[r²SCAN+rVV10] lutetium hydride oxide in P42/mmc, tetragonal: cell volume per atom = 11.3 Å3/atom
[RPBE] Hf2ZrNbN4 in I-4m2, tetragonal: computed E_gap = 0.00 eV
[r²SCAN+rVV10, for the best-conducting or the mean polarisation] YGeS in P4/nmm, tetragonal: ħω_p of the lowest plasmon (most conductive polarisation or polarisation average) = 17.53 eV
[mBJ] zinc germanium dinitride in R-3m, rhombohedral, (0001) in-plane biaxial strain of +2.4%: hole conductivity effective mass (directional harmonic mean) = 0.734 m_e
[r²SCAN] Ga3PSe3 in Pc, monoclinic: cell volume per atom = 23.5 Å3/atom
[GGA-PBE] YCuPb in P63mc, hexagonal: enthalpy of formation = -0.41 eV per atom
[r²SCAN] Na2Au3Ge in R-3m: enthalpy of formation = -0.32 eV per atom
[HSE] BaCo2O4 in P21/m: computed E_gap = 3.78 eV
[r²SCAN+rVV10] B14Se2S3 in Cm, monoclinic: D_calc = 2.94 g/cc, atomisation energy per atom = 5.66 eV per atom
[PET-OMAD-S (machine-learned potential)] LuCuS2 in P3m1: Hill-averaged shear modulus G_H = 19.70 GPa, E_VRH = 54.51 GPa, C11 = 118.2 GPa, C12 = 54.64 GPa, C13 = 56.63 GPa, C33 = 132.6 GPa
[r²SCAN] Li3AgO2 in Ibam, orthorhombic, neutral Ag-site vacancy: vacancy-induced change in total magnetic moment = 0.00 μ_B
[r²SCAN] YZrSb in I4/mmm: D_calc = 6.57 g/cc, atomisation energy per atom = 5.06 eV per atom, DOS at the Fermi level = 0.92 per eV per atom
[PBEsol+SOC] beta-Sn in I41/amd, -1.6% biaxial strain in the (001) plane: DOS within ~0.2 eV of E_F = 0.446 states/eV per atom, mean carrier speed at the Fermi energy = 12.88 10⁵ m/s
[HSE] copper silver sulfide in Cmcm, orthorhombic: computed E_gap = 1.67 eV; vs observed: AgCuS (room-temperature orthorhombic (beta), Cmc21): band gap 0.9 eV (optical diffuse reflectance)
[r²SCAN] NaBiO2 in P-3m1, trigonal: cell volume per atom = 18.1 Å3/atom; vs observed: NaBiO2 (C2/c): volume 15.60 Å³/atom (diffraction)
[r²SCAN with the coupling to phonons] Li2Ti4N5 in P-3m1, trigonal: electronic specific heat coefficient γ calculated with r2SCAN = 15.10 mJ/(mol K²)
[r²SCAN+U] delta-manganic oxide: D_calc = 5.51 g/cc, E_hull (compound itself excluded from the hull) = 96 meV atom⁻¹; vs observed: Mn2O3 (bixbyite, Tl2O3 type, Ia-3): density 5.032 g/cm³ (298 K, X-ray density)
[r²SCAN] Pt3In2 in R-3m, rhombohedral: cell volume per atom = 18.9 Å3/atom
[GFN1-xTB (tight binding)] In2AlP2As in P3m1, trigonal: minimum optical phonon frequency ω_min at the Γ point (imaginary modes negative) = 25.63 1/cm
[r²SCAN+rVV10] MgCr2O2Cl4 in P21/c (remark: the magnetic order is undecided): largest atomic magnetic moment = 2.42 μ_B, saturation magnetisation μ_0M_s = 0.42 T, lowest energy among non-FM spin configurations, referenced to FM = 0.0 meV per magnetic atom
[PBE+D3(BJ)] MoReS2TeSe in Pm, 1 + 1 superlattice: computed E_gap = 0.00 eV
[r²SCANh] Rb2Li2Lu2O5 in P3m1, trigonal: computed minimum direct band gap = 3.55 eV, D_calc = 6.48 g/cc, E_hull (compound itself excluded from the hull) = 81 meV atom⁻¹
[GW (G0W0@PBE)] CdI2-type stannic selenide, under uniaxial strain of -2.25% in the [0001] direction, other dimensions fixed: computed E_g (direct) = 1.140 eV; vs observed: unstrained SnSe2 (CdI2 type, P-3m1): smallest direct gap 1.62 eV (single crystal, 300 K, forbidden direct transitions, optical absorption edge)
[GGA-PBE] AlB2N3 in I-4m2, tetragonal: B_0 = 284 GPa